Simulation summary

At the hybrid DFT (HSE06) level, KYbS2 (R-3m) shows a size of the largest magnetic moment inside any ytterbium atomic sphere of 0.97 Bohr magnetons.
According to hybrid DFT (HSE06), Sr8Cr3RuO16 (No. 97) has a size of the largest magnetic moment inside any chromium atomic sphere of 2.30 Bohr magnetons, a size of the largest magnetic moment inside any ruthenium atomic sphere of 1.52 Bohr magnetons and a size of the largest magnetic moment inside any oxygen atomic sphere of 0.13 Bohr magnetons.
According to hybrid DFT (HSE06), Rb3Mo2Br9 (No. 194) has a size of the largest magnetic moment inside any molybdenum atomic sphere of 2.13 Bohr magnetons.
At the hybrid DFT (HSE06) level, KTi2Se4 (P2/m) shows a size of the largest magnetic moment inside any titanium atomic sphere of 0.73 Bohr magnetons.
At the hybrid DFT (HSE06) level, CaLaTiO4 (No. 39) shows a size of the largest magnetic moment inside any titanium atomic sphere of 0.64 Bohr magnetons.
According to hybrid DFT (HSE06), LiGd2FeO6 (R-3) has a size of the largest magnetic moment inside any gadolinium atomic sphere of 6.88 Bohr magnetons and a size of the largest magnetic moment inside any iron atomic sphere of 2.67 Bohr magnetons.
At the hybrid DFT (HSE06) level, LiAc3Cr2O9 (No. 5) shows a size of the largest magnetic moment inside any chromium atomic sphere of 1.61 Bohr magnetons.
According to hybrid DFT (HSE06), NaNiScF6 (No. 163) has a size of the largest magnetic moment inside any nickel atomic sphere of 1.76 Bohr magnetons.
At the hybrid DFT (HSE06) level, CsCrGe2Cl8 (No. 147) shows a size of the largest magnetic moment inside any chromium atomic sphere of 2.75 Bohr magnetons.
According to hybrid DFT (HSE06), Ca3CoO6 (C2) has a size of the largest magnetic moment inside any cobalt atomic sphere of 1.68 Bohr magnetons and a size of the largest magnetic moment inside any oxygen atomic sphere of 0.56 Bohr magnetons.
At the hybrid DFT (HSE06) level, Cs2BaU2O7 (No. 139) shows a size of the largest magnetic moment inside any uranium atomic sphere of 0.83 Bohr magnetons.
As measured, LaCrO3 (Pnma) has an ordered moment of 2.49 μB (powder, for Cr, neutron diffraction). At the hybrid DFT (HSE06) level, LaCrO3 (No. 62) shows a size of the largest magnetic moment inside any chromium atomic sphere of 2.41 Bohr magnetons.
At the hybrid DFT (HSE06) level, CH3CeO7S (No. 78) shows a size of the largest magnetic moment inside any cerium atomic sphere of 0.95 Bohr magnetons.
At the hybrid DFT (HSE06) level, Ba2Bi2CuMgF14 (No. 15) shows a size of the largest magnetic moment inside any copper atomic sphere of 0.82 Bohr magnetons.
According to hybrid DFT (HSE06), AlVF6 (No. 148) has a size of the largest magnetic moment inside any vanadium atomic sphere of 1.56 Bohr magnetons.
At the hybrid DFT (HSE06) level, Mo13O33 (No. 1) shows a size of the largest magnetic moment inside any molybdenum atomic sphere of 1.21 Bohr magnetons and a size of the largest magnetic moment inside any oxygen atomic sphere of 0.12 Bohr magnetons.
At the hybrid DFT (HSE06) level, Y2ScVO6 (No. 146) shows a size of the largest magnetic moment inside any vanadium atomic sphere of 1.54 Bohr magnetons.
Experiment gives FeF3 (pyrochlore, Fd-3m) an ordered moment of 3.32 μB (for Fe, neutron diffraction). At the hybrid DFT (HSE06) level, ReO3-type FeF3 (No. 221) shows a size of the largest magnetic moment inside any iron atomic sphere of 4.12 Bohr magnetons.
According to hybrid DFT (HSE06), Sr6Co3ScO12 (No. 1) has a size of the largest magnetic moment inside any cobalt atomic sphere of 3.03 Bohr magnetons and a size of the largest magnetic moment inside any oxygen atomic sphere of 0.15 Bohr magnetons.
According to hybrid DFT (HSE06), Na2SrOsO5 (No. 71) has a size of the largest magnetic moment inside any osmium atomic sphere of 0.84 Bohr magnetons.
At the hybrid DFT (HSE06) level, CsZn2UCl8 (No. 148) shows a size of the largest magnetic moment inside any uranium atomic sphere of 2.73 Bohr magnetons.
At the hybrid DFT (HSE06) level, NiMnO2F2 (No. 13) shows a size of the largest magnetic moment inside any manganese atomic sphere of 2.55 Bohr magnetons and a size of the largest magnetic moment inside any nickel atomic sphere of 1.73 Bohr magnetons.
At the hybrid DFT (HSE06) level, Rb2PtAuO4 (No. 38) shows a size of the largest magnetic moment inside any platinum atomic sphere of 0.40 Bohr magnetons and a size of the largest magnetic moment inside any oxygen atomic sphere of 0.22 Bohr magnetons.
According to hybrid DFT (HSE06), Co2MnTi3(PO4)6 (No. 1) has a size of the largest magnetic moment inside any manganese atomic sphere of 4.14 Bohr magnetons and a size of the largest magnetic moment inside any cobalt atomic sphere of 2.70 Bohr magnetons.
According to hybrid DFT (HSE06), Tl5MnBr8 (C2) has a size of the largest magnetic moment inside any manganese atomic sphere of 4.50 Bohr magnetons.
At the hybrid DFT (HSE06) level, NiMnCr2O6 (R3) shows a size of the largest magnetic moment inside any manganese atomic sphere of 2.71 Bohr magnetons, a size of the largest magnetic moment inside any chromium atomic sphere of 2.47 Bohr magnetons and a size of the largest magnetic moment inside any nickel atomic sphere of 1.66 Bohr magnetons.
According to hybrid DFT (HSE06), K3PdO2 (Pnnm) has a size of the largest magnetic moment inside any palladium atomic sphere of 0.51 Bohr magnetons and a size of the largest magnetic moment inside any oxygen atomic sphere of 0.21 Bohr magnetons.
According to hybrid DFT (HSE06), CuZrTiS4 (No. 74) has a size of the largest magnetic moment inside any titanium atomic sphere of 0.76 Bohr magnetons.
According to hybrid DFT (HSE06), Rb3Nb2Br9 (P63/mmc) has a size of the largest magnetic moment inside any niobium atomic sphere of 0.60 Bohr magnetons.
According to hybrid DFT (HSE06), KAg4F7 (No. 8) has a size of the largest magnetic moment inside any silver atomic sphere of 0.58 Bohr magnetons and a size of the largest magnetic moment inside any fluorine atomic sphere of 0.10 Bohr magnetons.
At the hybrid DFT (HSE06) level, ZnMnCl4 (No. 10) shows a size of the largest magnetic moment inside any manganese atomic sphere of 4.49 Bohr magnetons.
At the hybrid DFT (HSE06) level, MgCoP2O7 (No. 5) shows a size of the largest magnetic moment inside any cobalt atomic sphere of 2.65 Bohr magnetons.